Simulation summary

r2SCAN run on TiTa₃Ga₂C₂ (P3m1) finished: shear modulus = 121 GPa, Young's modulus (Y) = 302 GPa, Poisson's ratio (μ) = 0.24, ρ = 11.2 g/cm³, bulk modulus (K) = 196 GPa, universal anisotropy index A^U = 0.13
r²SCAN+rVV10 run on P63/mcm Ti5Si3(10-10) on Ia-3 Y2O3(110) finished: minimum atom–atom distance between film and substrate = 1.92 Å, interface dipole potential = 2.63 eV
PBEsol run on Cd₂YSi₂ (I4/mmm) finished: frequency of the lowest Γ-point optical mode (negative values denote imaginary frequencies) = 75.31 1/cm
PBEsol run on Sr2CoZnO2Se2 (Cm), neutral Se vacancy (next to 3 Co), 32-atom cell, from the pure elements (remark: doubtful: the cell, or its vacuum, may be too small for this result) finished: defect formation energy = 2.80 eV
r2SCAN run on CaAl₂Si₆O₁₆ (P1) finished: total (electronic + ionic) dielectric constant = 4.8
r²SCAN+rVV10 run on KDyS₂(0001) (R3̄m) on CuGaSe₂(101) (I4̄2d) finished: work of separation per unit area = 0.242 J m-2, minimum atom–atom distance between film and substrate = 3.15 Å, interface dipole potential = -2.59 eV
r²SCAN+rVV10 run on CsCdBi (P4/nmm) finished: real dielectric function ε1(633 nm) = 16, Im(ε) at 633 nm = 7.7
PBEsol+DMFT run on Co₄Al₃Ni₃ (P3m1) finished: largest paramagnetic-state d-shell local moment at long times = 0.952 μB, max. instantaneous d moment = 1.684 μB, QP mass enhancement = 2.049
r2SCAN run on IrGeAs (001) surface (Pmn2₁) finished: surface formation energy = 1.63 J m-2
a calculation of Ce³⁺'s light (r²SCAN+U ΔSCF and a learned potential's force constants) run on SrLa₂SnO₆ (R3̄) (remark: in a strongly distorted host) finished: width of each of the two Ce³⁺ emission bands at room temperature = 487 meV
r2SCAN run on RhPt₂Ge₄ (C2/m) finished: incompressibility = 142 GPa
r²SCAN+rVV10 with HSE06 band edges run on SiS₂ (silicon disulfide) (P2₁/c), substitutional titanium on the silicon site (Ti_Si) finished: emission bandwidth at room temperature for hole capture by a center of charge -1 = 0.36 eV
PBEsol run on Ba2PdCuSb2 (P-6m2) finished: formation energy = -0.81 eV/atom
r2SCAN run on K2PbSnO4 (Pmn21) finished: hole effective mass along the a axis = 0.35 mₑ, b-axis hole mass mh,b = 12 mₑ, hole effective mass along the c axis = 33 mₑ
r²SCAN+U run on ScSnMoO6 (P42nm) finished: Néel transition temperature = 20 K, mean-field estimate of the ordering temperature = 31 K, Curie–Weiss temperature = -32 K, bandwidth of spin-wave excitations = 17 meV, maximum spin-wave velocity = 12 km s⁻¹, smallest spin wave velocity = 5.2 km s⁻¹
r2SCAN run on AuIr(SO₄)₂ (C2/m) finished: electron density-of-states effective mass = 4.0 mₑ, effective conduction band density of states (300 K) = 2e+20 cm⁻³, E_CB2 − E_CB1 = 0.65 eV, hole eff. mass = 2.2 mₑ, density of states effective mass of holes = 4.7 mₑ, effective density of states in the valence band at room temperature = 2.5e+20 cm⁻³
r2SCAN run on AgAuS₄ (P2/c) finished: highest polar longitudinal optical phonon frequency = 480 1/cm
SCAN run on Sr2ScAuO6 (Fm-3m), at 9 GPa (remark: doubtful) finished: orientationally averaged effective hole mass (harmonic average) = 2.145 mₑ
r²SCAN + SOC run on Zr₃Fe₃NiGe₂ (P6̄2m) finished: orbital moment per Ni atom (M ∥ c) = 0.048 μB, orbital contribution to the Ni magnetic moment with spins oriented along the a axis = 0.047 μB
r²SCAN+rVV10, for the best-conducting or the mean polarisation run on SrZr₄Te₈ (C2/m) (remark: above a zero of ε1 at 0.78 eV that is too damped to count) finished: lowest plasmon resonance energy (max-conductivity or avg. polarization) = 15.90 eV
r²SCAN+U run on V₂OF₅ (P1) finished: pressure coefficient of the band gap dE_g/dP = 10.6 meV/GPa, theoretical ∂Eg/∂(ln V) = -0.26 eV, theoretical hydrostatic deformation potential of the lowest direct gap (dE/d ln V) = -0.22 eV, normalized volume derivative of the magnetic moment, (V/M)(dM/dV) = 0.03, bulk modulus (K) = 24.6 GPa
r2SCAN run on Cu₂GeS₃ (copper germanium sulfide) (Cmc2₁) finished: highest polar longitudinal optical phonon frequency = 418 1/cm
HSE06 run on Ho₂O₂S (holmium oxysulfide) (P3̄m1), valence-band holes finished: thermoelectric power (TEP) at 900 K with doping of 1e+18 per cubic centimetre = 726 μV K⁻¹, thermoelectric power (TEP) at 900 K with doping of 1e+19 per cubic centimetre = 528 μV K⁻¹, thermoelectric power (TEP) at 900 K with doping of 1e+20 per cubic centimetre = 330 μV K⁻¹, thermoelectric power (TEP) at 900 K with doping of 1e+21 per cubic centimetre = 138 μV K⁻¹
r2SCAN run on DyCuGe (P63mc) finished: Wulff shape elongation = 1, flatness of the equilibrium crystal shape = 1.18, Wulff-averaged surface energy = 1.41 J m-2, E_f of a 5 nm nanoparticle = -0.564 eV/atom, Wulff shape sphericity Ψ = 0.94
r²SCAN+rVV10 shifted to the HSE06 gap run on NaInTe₂ (I4/mcm) finished: n∞ = 2.86, high-frequency dielectric constant = 8.20, refractive index n (λ = 589 nm) = 3.38, long-wavelength refractive-index anisotropy = 0.316, double refraction for 589 nm light = 0.393, optical absorption edge at 1 μm⁻¹ (direct transitions only) = 2.35 eV
r2SCAN run on Hf₂ZrSi₂ (P4/mbm) finished: absorption cross section per unit volume of a small sphere in water from 400 to 700 nm = 14 μm²/μm³, absorption cross section per unit volume of a small sphere in water from 700 to 1350 nm = 6.0 μm²/μm³
HSE06 run on Cs₂AgCu₂F₇ (I4/mmm) finished: theoretical smallest direct gap = 3.94 eV
r²SCAN+rVV10 run on La₆SiP₂Se₃ (C2/m) finished: interband imaginary permittivity ε″ at 0.5 eV = 1.7, interband imaginary permittivity ε″ at 0.75 eV = 1.3, interband imaginary permittivity ε″ at 1 eV = 2.1, interband imaginary permittivity ε″ at 1.25 eV = 4.4, interband imaginary permittivity ε″ at 1.5 eV = 4.9, interband imaginary permittivity ε″ at 2 eV = 3.6
r2SCAN run on BaRhAsO6 (P312) finished: Curie–Weiss temperature = -25 K
r2SCAN run on Mg₃NbN₃F (Pmmm) finished: shear modulus = 120 GPa, Young's modulus (Y) = 293 GPa
r2SCAN run on ZrFe6Ge6 (P6/mmm), (0001) surface, ending in half a plane of Ge over Ge finished: out-of-plane displacement of outer germanium atoms (positive away from the slab centre) = 0.10 Å
r²SCAN with the gap of VASP's r²SCAN, with independent particles run on ZnFeGaO4 (Imma), gap: own, wavelength: 248, period: 100, width: 30, height: 150 finished: film refractive index at 248 nm = 2.20, film extinction coefficient at 248 nm = 0.98